Within DFT-r2SCAN, Co2Mo5N8 (#10) is found to have a largest atomic magnetic moment of 2.27 Bohr magnetons, a saturation magnetization of 0.00 T, an absolute DOS spin polarization at E_F of 0.00 % and a magnetic energy difference ΔE = E_other − E_FM (lowest-energy other order) of -74 meV per magnetic atom. Ni2BO4 (#62) was studied in r2SCAN+U, where its largest atomic magnetic moment equals 1.67 Bohr magnetons, its saturation magnetization equals 0.57 T and its magnetic energy difference ΔE = E_other − E_FM (lowest-energy other order) equals 2 meV per magnetic atom. Within r2SCAN+U, FeAsO4 (#65) is found to have a largest atomic magnetic moment of 3.97 Bohr magnetons, a saturation magnetization of 0.00 T and a magnetic energy difference ΔE = E_other − E_FM (lowest-energy other order) of -20 meV per magnetic atom. In the lab, FeAsO4 (P21/c) shows an ordered moment of 4.01 μB (for Fe, 4.2 K, time-of-flight neutron powder diffraction). Within DFT-r2SCAN, AuTi7(CO3)16 (#2) (remark: the magnetic order is undecided) is found to have a largest atomic magnetic moment of 0.25 Bohr magnetons, a saturation magnetization of 0.01 T and a magnetic energy difference ΔE = E_other − E_FM (lowest-energy other order) of 0.0 meV per magnetic atom. Within DFT-r2SCAN, V3MnNi8 (Fmmm) is found to have a largest atomic magnetic moment of 3.21 Bohr magnetons, a saturation magnetization of 0.00 T, an absolute DOS spin polarization at E_F of 0.00 % and a magnetic energy difference ΔE = E_other − E_FM (lowest-energy other order) of -23 meV per magnetic atom. LiCoN (#62) was studied in DFT-r2SCAN, where its largest atomic magnetic moment equals 1.39 Bohr magnetons, its saturation magnetization equals 0.00 T and its magnetic energy difference ΔE = E_other − E_FM (lowest-energy other order) equals -55 meV per magnetic atom. rutile PdF2 (P42/mnm) was studied in DFT-HSE06, where its largest atomic magnetic moment equals 1.44 Bohr magnetons, its saturation magnetization equals 0.00 T and its magnetic energy difference ΔE = E_other − E_FM (lowest-energy other order) equals -75 meV per magnetic atom. Mg7RhMo16O32 (#121) was studied in r2SCAN+U, where its largest atomic magnetic moment equals 1.81 Bohr magnetons, its saturation magnetization equals 0.00 T and its magnetic energy difference ΔE = E_other − E_FM (lowest-energy other order) equals -239.5 meV per magnetic atom. HoZrSb (#139) was studied in r2SCAN+rVV10 (remark: 4f moments left out; the magnetic order is undecided), where its largest atomic magnetic moment equals 0.04 Bohr magnetons, its saturation magnetization equals 0.03 T, its absolute DOS spin polarization at E_F equals 8 % and its magnetic energy difference ΔE = E_other − E_FM (lowest-energy other order) equals 0.0 meV per magnetic atom. Experimentally, it has an ordered moment of 5.11 μB (for Ho, at 2 K, by neutron diffraction). Within DFT-PBEsol, Bi3Rh3O11 (#201) (remark: the magnetic order is undecided) is found to have a largest atomic magnetic moment of 0.16 Bohr magnetons, a saturation magnetization of 0.06 T, an absolute DOS spin polarization at E_F of 46 % and a magnetic energy difference ΔE = E_other − E_FM (lowest-energy other order) of 0.0 meV per magnetic atom.